Computed values

Within r2SCAN, SrIn2 (P63/mmc) is found to have an electron-phonon coupling parameter λep of 0.09, a proportion of the total e-ph coupling strength λ carried by the three lowest-lying branches of 24 %, a critical temperature for superconductivity of 0.00 K, a superconducting Tc from anisotropic theory of 0.00 K, an electronic heat capacity coefficient renormalised by electron-phonon coupling of 0.74 mJ/(K² mol of formula units) and a D(EF) including both spins of 0.10 per eV per atom.

Within r²SCAN+U, ZrFeO₄ (No. 88) is found to have a crystallographic density Dx of 5.43 g/cm^3 and a formation energy with respect to competing phases of 162 meV per atom.

Within r2SCAN, BeRb₃H₅ (No. 140) is found to have a me* (∥ ab) of 1.5 m₀ and an electron effective mass along the c axis of 0.57 m₀.

C₁₁H₁₃NO (No. 4) was studied in r²SCAN+rVV10, where its Vzz(O) equals -13.6 ×10²¹ V/m², its quadrupole asymmetry parameter for oxygen equals 0.41, its magnitude of CQ(O) equals 8.44 MHz, its highest-frequency O NQR line equals 2.45 MHz, its Vzz(N) equals -8.16 ×10²¹ V/m² and its quadrupole asymmetry parameter for nitrogen equals 0.17.

Measurements on YVO4 (I41/amd) find a highest zone-centre phonon of 891.1 cm⁻¹ (Raman). Within vdW-DF2, wakefieldite (yttrium orthovanadate) (remark: without LO-TO splitting) is found to have a highest optical phonon frequency at Γ of 850 cm⁻¹.

Al₁₀V(110) surface (No. 227) (terminated by 3 Al (out of 5 Al), with VAl beneath) was studied in r2SCAN, where its work function equals 4.25 eV.

NaCrP2S6 (P21/c) was studied in HSE06, where its calculated energy band gap equals 2.86 eV.

Within r²SCAN+U, MnTa2O6 (P42/mnm) (at 600 K) is found to have a lattice contribution to the thermal conductivity along a within one grain of size 100 nm of 3.0 W/(m·K), a b-axis lattice thermal conductivity of a single 100 nm grain of 3.0 W/(m·K) and a lattice thermal conductivity κL of an individual 100 nm crystallite along the c axis of 2.6 W/(m·K).

Electron carriers in MgY₂Se₄ (No. 227) was studied in HSE06+SOC, where its max. power factor/τ (T = 300 K) equals 2.4 ×10¹⁰ W/(m K² s), its max. power factor/τ (T = 600 K) equals 6.5 ×10¹⁰ W/(m K² s) and its max. power factor/τ (T = 900 K) equals 15 ×10¹⁰ W/(m K² s).

doubly ordered perovskite WNiYNaO₆ was studied in r²SCAN+U, where its maximum sphere-projected spin moment equals 1.70 μ_B and its relative energy of the lowest-lying non-altermagnetic spin structure (lowest altermagnet taken as zero) equals -4.3 meV per magnetic atom.

Pt₁₂Fe₃Mo (No. 123) was studied in r2SCAN, where its magnitude of the spin contribution to the molybdenum magnetic moment in the presence of SOC equals 0.61 μ_B, its magnitude of the spin contribution to the iron magnetic moment in the presence of SOC equals 3.58 μ_B and its net spin moment with SOC equals 0.67 μB per formula unit.

CuGeIrS₄ (No. 74) was studied in HSE06+SOC, where its carrier concentration n = p in the undoped material at 900 K equals 2.7e+16 per cm³.